{"compound": "RbSrI3", "space_group": "Pnma", "method": "r2SCAN", "magnetic moment [μB per atom]": 0.00}
{"compound": "Na2PtH4", "space_group": "I4/mmm", "system": "-1% (001) biaxial strain", "method": "PBEsol", "transverse speed of sound in a polycrystal [km/s]": 1.720, "elastic Debye temperature [K]": 245.2}
{"compound": "Mg4AgAu2Bi", "space_group": "P4/mmm", "method": "r2SCAN", "magnetic moment [μB per atom]": 0.00}
{"compound": "Hf2Ge", "space_group": "I4/mcm", "system": "+1.2% (001) biaxial strain", "method": "r2SCAN", "energy relative to the unstrained cell [meV/atom]": 5.206, "mean in-plane stress, positive in tension [GPa]": 3.605}
{"compound": "RbN3 (rubidium azide)", "space_group": "P4/mmm", "method": "PET-MAD-S 1.6 (machine-learned potential)", "shear modulus (Hill average) [GPa]": 7.15, "Young's modulus (Hill average) [GPa]": 19.16, "elastic constant C11 [GPa]": 28.97, "elastic constant C12 [GPa]": 8.18, "elastic constant C13 [GPa]": 12.83, "elastic constant C33 [GPa]": 70.07}
{"compound": "Zr6N", "space_group": "R-3", "method": "PBEsol", "resistivity at 300 K of a square wire 8 nm wide [μΩ cm]": 81.3}
{"compound": "anti-NiAs-type niobium(III) nitride", "system": "-1% (0001) biaxial strain", "method": "PBEsol", "volume [Å³ per atom]": 10.3, "experiment": "unstrained NbN (P63/mmc): volume 10.55 Å³/atom (diffraction)"}
{"compound": "Y2MoTe3O12", "space_group": "Pnma", "method": "HSE06", "calculated least direct gap [eV]": 4.14}
{"compound": "tetragonal diplatinum silicide", "system": "(001) plane strained biaxially by +1%, remaining dimensions unchanged", "method": "PBEsol", "resistivity from phonons at 300 K (in the basal plane) [μΩ cm]": 5.124, "resistivity from phonons at 300 K (along c) [μΩ cm]": 3.838, "electron-phonon coupling constant λ": 0.281, "electrons' mean free path at 300 K [nm]": 33.66, "experiment": "Pt2Si (I4/mmm): resistivity 35.2 μΩ cm (film, 295 K, four-point probe)"}
{"compound": "TaTiGe2Si2", "space_group": "F222", "method": "PBEsol", "phonon-limited resistivity at 300 K [μΩ cm]": 14.8}
{"compound": "NaMn2F6", "space_group": "Pmn21", "method": "r2SCAN", "density [g/cm³]": 3.50, "energy above competing phases [meV/atom]": 15, "cohesive energy [eV/atom]": 4.34, "states at Fermi level [per eV per atom]": 0.16}
{"compound": "NiZnN2Cl2", "space_group": "Amm2", "system": "at 4 GPa", "method": "rev-vdW-DF2", "density of states within about 0.2 eV of the Fermi level [states/eV per atom]": 0.428}
{"compound": "Ba2ReTcO6", "space_group": "Fm-3m", "system": "transition: Curie", "method": "r²SCAN linear response", "Curie-Weiss temperature by linear response [K]": -1085, "magnon bandwidth by linear response [meV]": 334}
{"compound": "CaMn2AsP", "space_group": "P21/m", "method": "r²SCAN+rVV10", "largest atomic moment [μB]": 3.96, "magnetisation [T]": 0.00, "lead of parallel spins over the best other order [meV per magnetic atom]": -378}
{"compound": "In2TeSe", "space_group": "R3m", "system": "sheet, 1 layer", "method": "PET-OMAD-S+D3(BJ) (machine-learned potential)", "cleavage energy [J/m²]": 0.50}
{"compound": "zinc-blende aluminium arsenide", "space_group": "F-43m", "system": "uniaxially strained by -1% along [111]", "method": "TASK", "electron effective mass [electron masses]": 0.31, "experiment": "unstrained AlAs (F-43m): electron mass 0.71 m_e (low temperature)"}
{"compound": "Mn(SeO3)2 (manganese(IV) selenite)", "space_group": "P21/c", "method": "r2SCAN", "volume [Å³ per atom]": 13.9}
{"compound": "α-titanium", "space_group": "P63/mmc", "system": "+3% (0001) biaxial strain", "method": "GFN1-xTB (tight binding)", "energy relative to the unstrained cell [meV/atom]": 27.34, "mean in-plane stress, positive in tension [GPa]": 6.784}
{"compound": "Sr3AsN", "space_group": "Cmcm", "method": "r²SCAN+rVV10", "formation energy [eV per atom]": -1.02}
{"compound": "Li2CdPb", "space_group": "F-43m", "method": "r2SCAN", "density [g/cm³]": 6.69, "cohesive energy [eV/atom]": 2.06, "states at Fermi level [per eV per atom]": 0.11}
{"compound": "CaY2CF4", "space_group": "R-3m", "method": "r²SCAN, with faces that a learned potential relaxed and DFT didn't", "formation energy of a 5 nm particle, from slabs that a learned potential relaxed and DFT didn't [eV per atom]": -3.180}
{"compound": "CsNbI4Cl2", "space_group": "I-4m2", "method": "HSEsol", "volume [Å³ per atom]": 43.1}
{"compound": "TaMo3Se8", "space_group": "Imm2", "system": "+0.5% biaxial strain in the (010) plane", "method": "PBE+D3(BJ)", "remark": "doubtful", "density of states within about 0.4 eV of the Fermi level [states/eV per atom]": 0.267}
{"compound": "Pb3Bi2O3", "space_group": "P21/m", "method": "a learned potential, on a structure that the potential relaxed and DFT didn't", "volume by a learned potential, on a structure that it relaxed and DFT didn't [Å³ per atom]": 25.92, "formation energy by a learned potential, on a structure that it relaxed and DFT didn't [eV per atom]": -0.768, "energy above rivals by a learned potential, on a structure that it relaxed and DFT didn't [meV per atom]": 80}
{"compound": "SrAs2O6", "space_group": "P-31m", "method": "PBEsol", "volume [Å³ per atom]": 12.6}
{"compound": "fluorite calcium difluoride", "system": "at 10 GPa", "method": "GLLB-SC", "hole mass (harmonic mean over directions) [m_e]": 2.255}
{"compound": "Ag2Re4O13", "space_group": "I4/mmm", "method": "r2SCAN", "density [g/cm³]": 8.38, "energy above competing phases [meV/atom]": 133, "cohesive energy [eV/atom]": 5.26, "states at Fermi level [per eV per atom]": 0.15}
{"compound": "W2PtAl5", "space_group": "P4/mmm", "method": "PBE", "density of states within about 0.2 eV of the Fermi level [states/eV per atom]": 0.529}
{"compound": "PtHf2N2Br4", "space_group": "C2/m", "method": "r²SCAN+D4", "lowest optical vibration at Γ [cm⁻¹]": 18, "highest vibration at Γ, with the longitudinal shift [cm⁻¹]": 689}
{"compound": "Sc5PtP", "space_group": "P3m1", "method": "r2SCAN", "magnetic moment [μB per atom]": 0.14}
{"compound": "CaMg2Sb2", "space_group": "P-3m1", "system": "-1.5% (0001) biaxial strain", "method": "PBEsol+D3(BJ)", "hole mass (harmonic mean over directions) [m_e]": 0.232, "energy relative to the unstrained cell [meV/atom]": 4.045, "mean in-plane stress, positive in tension [GPa]": -1.658}
{"compound": "CuCl (copper monochloride)", "space_group": "I41/amd", "system": "temperature: 600, doping: 21", "method": "r²SCAN's bands with HSE06's correction to the gap (with spin-orbit coupling)", "calculated band gap with spin-orbit coupling, negative for an overlap [eV]": 2.93}